compound; space group; case; method; volume [Å³ per atom]; observed
ordered Mg0.5Hg0.5Se; I-42d, no. 122; -; r2SCAN+rVV10; 27; -
ordered Rb0.5Na0.5At; R-3m, no. 166; -; r2SCAN+rVV10; 43; -
Mn2NiGaN; P4/mmm; -; r²SCAN; 12; -
Rh4La2Sb3Te; P-4m2, no. 115; -; r²SCAN; 22; -
PbGe9; I-4m2, no. 119; -; optPBE-vdW; 26; -
Sn2Ga4Ba3; C2/m, no. 12; -; r²SCAN; 31; -
MgTh2B10; Pbam, no. 55; spin polarization neglected; r²SCAN; 11; -
Ga3Fe; P42/mnm, no. 136; -; vdW-DF-cx; 16; volume = 16.07 Å³/atom (diffraction)
MnScAsO; P4/nmm, no. 129; 90° spin spiral; PBEsol; 14; -
VAg2PO6; C2/m, no. 12; P = 8 GPa; MACE-MPA-0 (machine-learned potential); 12; VAg2PO6 (C2/m) at ambient pressure: volume = 12.33 Å³/atom (diffraction)
Fr2Pd3Te4; Fmmm; -; r2SCAN+rVV10; 34; -
ordered GaTe0.25S0.75; C2/m, no. 12; P1 site ordering, fraction of unlike pairs = 44%; rev-vdW-DF2; 24; -